BLYP gives Ag1 Bi3 Cu3 in I4mm, tetragonal (remark: doubtful: it includes the strain energy of another functional's geometry) a formation energy of 0.35 eV per atom.
r2SCAN predicts that B1 Pd1 V1 in Cmcm, orthorhombic has a width of hyperbolic range of 0.00 eV and a mean interband ε2 from 800 to 2500 nm of 36.
r2SCAN+U predicts that La1 O8 Sr3 Ti2 in P1, triclinic has a Neel temperature of 81 K, a mean field temperature of 188 K, a Curie Weiss temperature of -166 K, a magnon bandwidth of 103 meV and a fastest magnon speed of 61 km/s.
r2SCAN predicts that Eu1 Ge2 in Cmmm, orthorhombic has a plasma frequency of 3.76 eV, a rms Fermi velocity of 5.34 ×10⁵ m/s, a resistivity times mean free path of 19.8 ×10⁻¹⁶ Ω m², a lowest plasma frequency of 2.91 eV, a highest plasma frequency of 4.51 eV and a resistivity times mean free path along best axis of 14.7 ×10⁻¹⁶ Ω m².
r2SCAN with HSE06 band edges predicts that Mg on Y's site in YInO3 in P63cm (site 2a at 0 0 0, in the growth that favours it most) has a formation energy with Fermi level at valence band top (charge +2) of 1.14 eV, a formation energy with Fermi level at valence band top (charge +1) of 1.91 eV, a formation energy with Fermi level at valence band top (charge 0) of 2.70 eV and a formation energy with Fermi level at valence band top (charge -1) of 3.88 eV.
r2SCAN predicts that Au2TiIn in Fm-3m has a mean Bader basin volume (Au) of 22.6 Å³, a mean Bader basin volume (Ti) of 10.9 Å³ and a mean Bader basin volume (In) of 16.3 Å³.
SCAN gives C5H9NSe3S in P1, triclinic an electron effective mass of 1.85 electron masses.
r2SCAN predicts that Al4 Au3 Ca2 Ge2 in Cmmm, orthorhombic has a wavelength (dip in reflectance) of 520 nm and a reflectance (dip in reflectance) of 35 %.
PBEsol gives YAgZn in P-6m2 a resistivity times mean free path, ρλ (in the basal plane) of 10.37 10⁻¹⁶ Ω m² and a resistivity times mean free path, ρλ (along c) of 10.45 10⁻¹⁶ Ω m².
r2SCAN+rVV10 predicts that Bi2AlS4I in C2/m has a mean Bader basin volume (Bi) of 22.7 Å³, a mean Bader basin volume (Al) of 5.0 Å³, a mean Bader basin volume (S) of 27.7 Å³ and a mean Bader basin volume (I) of 43.0 Å³.
r2SCAN+rVV10 gives Mn5Te8 in C2/m a magnetisation of 0.66 T and a spin polarisation at Fermi level of 92 %.
r2SCAN gives Ba2MgCd3Ge4 in C222 (remark: doubtful) a density of states within about 0.2 eV of the Fermi level of 0.277 states/eV per atom.
r2SCAN+rVV10 predicts that the (102) surface of Al2 As4 Ca1 Sn1 in I-42m, tetragonal has a surface energy of 0.71 J/m².
Measurements on Pt1 Si1 Zr1 (Pnma) find a volume of 16.17 Å³/atom (295 K, diffraction). PET-OMAD-S (machine-learned potential) predicts that Pt1 Si1 Zr1 in Pnma, orthorhombic has a volume of 16.0 Å³ per atom.
r2SCAN+rVV10 predicts that the (01-13) surface of KYCd2Te4 in P-3m1 has a surface energy of 0.46 J/m².
HSE06 gives Br6 Rb4 Sn1 in R-3c, rhombohedral a calculated least direct gap of 4.16 eV, a calculated band gap with spin-orbit coupling of 3.93 eV and a calculated least direct gap with spin-orbit coupling of 3.94 eV.
r2SCAN gives F6 Pd1 Sn1 in R-3, rhombohedral a bulk over shear modulus of 1.28, a longitudinal sound speed of 3.27 km/s, a transverse sound speed of 2.02 km/s, a mean sound speed of 2.23 km/s, a Debye temperature of 275 K and a minimum lattice thermal conductivity of 0.70 W/(m K).
r2SCAN+rVV10 gives Br1 Ga1 Hg2 in P21/m, monoclinic a band centre from the Fermi level (filled shells, Br 4p) of -3.98 eV.
r2SCAN+U gives the (112) surface of MnVO4 in Imma (ending in half a plane of O over half a plane of Mn, half a plane of O and O) an outer atoms move out from slab middle (O) of -0.01 Å.
r2SCAN+rVV10 predicts that the orthorhombic Co2Si(100)/orthorhombic Pd3S(001) interface has a work of separation of 3.54 J/m² and a shortest distance across of 2.24 Å.
HSE06 predicts that La2 Pb3 S12 Sn3 in Pmc21, orthorhombic has a calculated band gap of 1.35 eV.
PET-OMAD-S (machine-learned potential) predicts that Bi2ScAlO6 in R3 (+1.5% biaxial strain in the (0001) plane, other dimensions held) has an energy relative to the unstrained cell of 5.704 meV/atom and a mean in-plane stress, positive in tension of 4.836 GPa.
r2SCAN gives Au14 Cr1 Mg1 in P4/mmm, tetragonal a states at Fermi level with spin-orbit coupling of 0.31 per eV per atom.
r2SCAN predicts that Pu1 Se2 in P4/nmm, tetragonal has a magnetisation of 0.81 T and a spin polarisation at Fermi level of 78 %.